First-principles data

Within r2SCAN+rVV10, TaSb₂(101̄) on a SmRh(110) substrate is found to have a work of separation per unit area of 1.98 J m-2, a shortest film–substrate distance of 2.59 angstrom and a work function difference (TaSb₂ minus SmRh) of 1.46 eV. WNbKO₆ [Ima2, orthorhombic] was studied in r2SCAN, where its computed smallest valence-to-conduction band separation at the same k-point equals 3.68 eV and its computed E_gap with SO coupling equals 3.57 eV. Antisite sulfur on the aluminum sublattice (S(Al)) in aluminium sulphide [I4₁/amd, tetragonal] (Wyckoff position 16h (0, 0.02, 0.67)) was studied in HSE06, where its donor level (+/0) above Ev equals 0.88 eV, its donor level (+/0) below Ec equals 1.71 eV, its acceptor level (0/−) above Ev equals 1.20 eV and its acceptor level (0/−) below Ec equals 1.38 eV. The (110) surface of ordered CuAlSe₀.₅S₁.₅ [C2, monoclinic] (terminated by Cu over S, from the bulk band edges) was studied in HSE06, where its surface ionization energy equals 6.05 eV. ordered BaHf₀.₅Zr₀.₅Sb₂ [P2/m, monoclinic] was studied in PET-MAD-S 1.6 (machine-learned potential), where its bulk modulus equals 50 GPa. WSeS on ZrSe2 was studied in r2SCAN+rVV10 with HSE06 band edges, where its ΔEc (WSeS relative to ZrSe₂) equals 0.894 eV. Within r2SCAN, ReTaY₂B₈ [Pmc2₁, orthorhombic] is found to have a shear modulus G of 204 GPa and an E of 470 GPa. MnTi₄Se₈ [C2/m, monoclinic] was studied in PET-OMat-S (machine-learned potential), where its polycrystalline shear modulus in the Voigt-Reuss-Hill approximation equals 27.97 GPa, its isotropic Young's modulus in the Voigt–Reuss–Hill (VRH) scheme equals 67.54 GPa, its Poisson's ratio (Voigt–Reuss–Hill average) equals 0.208, its longitudinal sound velocity vl (polycrystalline) equals 3.783 km s⁻¹, its transverse sound velocity vt of the polycrystalline aggregate equals 2.298 km s⁻¹ and its Debye temperature ΘD from the average sound velocity equals 273.2 K. PtMgSc₃P₅ [P2₁/m, monoclinic] was studied in r2SCAN+rVV10, where its net magnetic moment μ equals 0.00 μB per atom. ZnCs₃Cl₅ [I4/mcm, tetragonal] was studied in r2SCAN+rVV10 and r2SCAN, where its Froehlich coupling parameter of the electron polaron equals 3.74, its electron-polaron binding energy Eb equals 74 meV, its polaron mass for electrons equals 1.0 m_0 and its average ħω_LO equals 19 meV. Within r2SCAN, melilite-type ZnBa₂Ge₂OS₆ is found to have a bulk modulus of 46 GPa. Within r2SCAN, NaSi2O4(OH)·H2O [Fdd2] is found to have a n (E ∥ a) of 1.499, a nb of 1.524 and a refractive index nc (E ∥ c) of 1.513. When it is measured, the refractive index is 1.494 (grumantite, at 589 nm, least principal value) and the refractive index is 1.494 (at 589 nm, least principal value). Within r2SCAN, SrRuZn3 [C2/m] is found to have an occupation n_4d per Ru atom of 8.2, a DOS-weighted average of E − EF over occupied Ru 4d states of -1.78 eV, an occupation n_3d per Zn atom of 10 and a DOS-weighted average of E − EF over occupied Zn 3d states of -7.21 eV. SrCo2Si [R-3m] was studied in r2SCAN, where its enthalpy of formation equals -0.28 eV/atom. An indium substitutional on hafnium next to a lanthanum substitutional on hafnium (In(Hf)–La(Hf)) in baddeleyite-type hafnium dioxide was studied in PBE0, where its complex binding energy (In(Hf)⁻ + La(Hf)⁻ → (In(Hf)–La(Hf))²⁻, positive means attraction) equals -0.09 eV. Within r2SCAN, Mn₁₀ZnN₈ [C2/m, monoclinic] is found to have a largest spin magnetic moment in an atom-centered sphere of 3.32 μB.